First-principles data

NiLa5Ge3 (P63/mcm) by r2SCAN meta-GGA → distance to the convex hull 105 meV/atom, cohesive energy (E_coh) 4.71 eV per atom, total density of states (TDOS) at E_F 0.77 per eV per atom, Sommerfeld parameter γ from the bare DOS at E_F 16.20 mJ/(mol K²), theoretical density 6.35 g/cm^3
LuBiO3 (Pnma) by r2SCAN meta-GGA → heat capacity C_v at 50 K 27.5 J/(mol K), heat capacity C_v at 100 K 56.5 J/(mol K), heat capacity C_v at 200 K 90.5 J/(mol K), heat capacity C_v at 298 K 106.0 J/(mol K), heat capacity C_v at 600 K 119.5 J/(mol K), heat capacity C_v at 1000 K 122.5 J/(mol K)
CrTa4C4 (I4/m) by PBEsol+DMFT → electronic heat capacity coefficient 10.809 mJ/(mol K²)
Cu2CdSiSe4 (Pmn21) by r2SCAN meta-GGA → heat capacity C_v at 50 K 72.0 J/(mol K), heat capacity C_v at 100 K 131.2 J/(mol K), heat capacity C_v at 200 K 173.6 J/(mol K), heat capacity C_v at 298 K 186.4 J/(mol K), heat capacity C_v at 600 K 196.0 J/(mol K), heat capacity C_v at 1000 K 198.4 J/(mol K)
CdMgTe2 (I-42d) by r2SCAN meta-GGA → lowest ω_opt(Γ) (< 0 if imaginary) 42.97 cm⁻¹, α_V/3 (300 K) 5.171 10⁻⁶/K, mode-averaged Grüneisen parameter at T = 300 K 0.525, heat capacity at 300 K under constant pressure 95.88 J/(mol K), entropy at 298.15 K 171.28 J/(mol K)
ScCuSi3 (P2/m) by r2SCAN meta-GGA → distance to the convex hull 109 meV/atom, cohesive energy (E_coh) 4.72 eV per atom, total density of states (TDOS) at E_F 0.17 per eV per atom, Sommerfeld parameter γ from the bare DOS at E_F 2.05 mJ/(mol K²), theoretical density 4.04 g/cm^3
AuCu14Pt (Amm2) by r2SCAN meta-GGA → distance to the convex hull 41 meV/atom, cohesive energy (E_coh) 3.99 eV per atom, total density of states (TDOS) at E_F 0.29 per eV per atom, Sommerfeld parameter γ from the bare DOS at E_F 10.7 mJ/(mol K²), theoretical density 10.89 g/cm^3, formation energy with SOC -0.017 eV per atom
Mn2CuKBr8 (P-3) by r²SCAN+U+rVV10 → distance to the convex hull 100 meV/atom, total density of states (TDOS) at E_F 0.15 per eV per atom, Sommerfeld parameter γ from the bare DOS at E_F 4.2 mJ/(mol K²), theoretical density 4.15 g/cm^3
Sr2GdNbO6 (P21/c) by r2SCAN meta-GGA → heat capacity C_v at 50 K 44 J/(mol K), heat capacity C_v at 100 K 104 J/(mol K), heat capacity C_v at 200 K 174 J/(mol K), heat capacity C_v at 298 K 206 J/(mol K), heat capacity C_v at 600 K 236 J/(mol K), heat capacity C_v at 1000 K 245 J/(mol K)
dimolybdenum carbide (P-31m) by r²SCAN+DMFT at 600 K with a fixed double counting, paramagnetic → DMFT-calculated electronic gap of the paramagnet 0.0 eV, DMFT mass enhancement 1.11, electronic specific heat coefficient γ per formula unit from dynamical mean-field theory 5.2 mJ/(mol K²), maximum instantaneous local moment along a single axis (DMFT) 1.74 μB, largest screened local moment along one axis from paramagnetic DMFT 0.07 μB [experiment: Mo2C (Pbcn): Sommerfeld coefficient 5.61 mJ/(mol K²) (at a low temperature, from the heat capacity, on a polycrystal); MoC0.5 (alloy, β, hexagonal, P63/mmc): band gap 0 eV (a metal, no gap)]
ZnRh2V (P4/mmm) by r2SCAN meta-GGA → distance to the convex hull 60 meV/atom, cohesive energy (E_coh) 4.71 eV per atom, total density of states (TDOS) at E_F 0.53 per eV per atom, Sommerfeld parameter γ from the bare DOS at E_F 5.00 mJ/(mol K²), theoretical density 9.92 g/cm^3
Ga2AlCo4Ge (Pmmm) by PBEsol+DMFT → electronic heat capacity coefficient 35.256 mJ/(mol K²)
lanthanum nickel borocarbide (LaNi2B2C) (I4/mmm), at the lattice parameters of LaIr2B2C by PBEsol+DMFT → electronic heat capacity coefficient 7.122 mJ/(mol K²)
CaYB2O6 (R-3) by r2SCAN meta-GGA → distance to the convex hull 128 meV/atom, cohesive energy (E_coh) 6.50 eV per atom, total density of states (TDOS) at E_F 0.49 per eV per atom, Sommerfeld parameter γ from the bare DOS at E_F 11.4 mJ/(mol K²), theoretical density 3.33 g/cm^3
α-Rh2As by r2SCAN meta-GGA → C_p(300 K) 71.7 J/(mol K), specific heat (300 K) 0.255 J/(g K), molar electronic heat capacity C_e 0.6 J/(mol K)
PtBiTe (P3m1) by r²SCAN+rVV10 → distance to the convex hull 12 meV/atom, cohesive energy (E_coh) 4.08 eV per atom, total density of states (TDOS) at E_F 0.46 per eV per atom, Sommerfeld parameter γ from the bare DOS at E_F 3.24 mJ/(mol K²), theoretical density 11.4 g/cm^3, formation energy with SOC -0.318 eV per atom [experiment: PtBiTe (maslovite, Pa-3): density 11.81 g/cm³ (calculated from X-ray cell)]